According to DFT-r2SCAN, Sc3MgCo2 (space group R-3m) has a calculated band gap of 0.00 eV.

At the DFT-r2SCAN level, the scandium nickel fluoride ScNiF6 (space group R-3, #148) (under 6 GPa) shows a calculated band gap of 0.86 eV.

According to r2SCAN+rVV10, the mercury zinc indium selenide HgZn2In4Se9 (space group C2, #5) has a calculated band gap of 1.21 eV.

At the LAK level, Y2SiSe (space group I4_1/amd, #141) shows a calculated band gap of 0.00 eV.

At the MS2 level, the cesium cadmium tin chloride Cs2CdSnCl6 (space group Fm-3m, #225) shows a calculated band gap of 2.01 eV.

According to r2SCAN+SOC, MnPb2 intermetallic (space group I4/mcm, #140) (cell parameters taken from MnSn2) has a calculated band gap of 0.00 eV.

At the GW (G0W0 from r2SCAN) level, SrSbF5 (space group Pbcm, #57) shows a calculated band gap of 8.09 eV.

At the DFT-r2SCAN level, the silver iridium sulfide AgIr5S8 (space group F-43m, #216) shows a calculated band gap of 0.00 eV.

According to DFT-PBEsol, the cesium tin bismuth iodide CsSnBiI6 (space group P-31c, #163) has a calculated band gap of 2.16 eV.

According to an optimally tuned hybrid with spin-orbit coupling, BaIn2O4 (space group P21/c) (on the r2SCAN structure) has a calculated band gap of 3.28 eV. In experiments on it, the band gap is 2.8 eV (monoclinic, powder, diffuse reflectance).

At the DFT-HSE06 level, Ge7Si9 (space group P1, #1) shows a calculated band gap of 1.02 eV.

At the DFT-HSE06 level, TaOI2Cl (space group C2/m, #12) shows a calculated band gap of 1.89 eV.

At the evGW@r2SCAN level, MoWAsPBr2 (space group P3m1, #156) (periodic 1/1 multilayer) shows a calculated band gap of 0.63 eV.

According to DFT (LDA), NpPt intermetallic (space group Cmcm, #63) has a calculated band gap of 0.00 eV.

According to M06-HF, Al5AsSb4 (space group I-4) has a calculated band gap of 5.52 eV.

At the r2SCANh level, InCu5Si2Se8 (space group P1, #1) shows a calculated band gap of 1.04 eV.

According to DFT-HSE06, CuFeRh2O5 (space group P-6m2) has a calculated band gap of 1.54 eV.

According to DFT-HSE06, CsYTiS4 (space group P21/m) has a calculated band gap of 3.09 eV.

At the r2SCAN+D3 level, α-Sn2Hg3K2S8 shows a calculated band gap of 1.61 eV. When Sn2Hg3K2S8 (Aea2) is measured, the band gap is 2.39 eV (α, orthorhombic).

According to SCAN+rVV10, the indium zirconium fluoride In2ZrF6 (space group C2/m, #12) (uniaxial strain ε = -1% along [100]) has a calculated band gap of 2.96 eV.

At the HSE06+D3(BJ) level, SeOCl2 (space group P21/m) (at 1 GPa) shows a calculated band gap of 3.80 eV.

At the DFT-HSE06 level, the manganese phosphide Mn4P3 (space group C2/m, #12) (under 6 GPa) shows a calculated band gap of 0.00 eV.

According to r2SCAN+rVV10, the titanium tungsten oxide TiWO5 (space group I4/m, #87) has a calculated band gap of 1.87 eV.

At the DFT-r2SCAN level, Hg3BeTe2S2 (space group Cmm2, #35) shows a calculated band gap of 0.35 eV.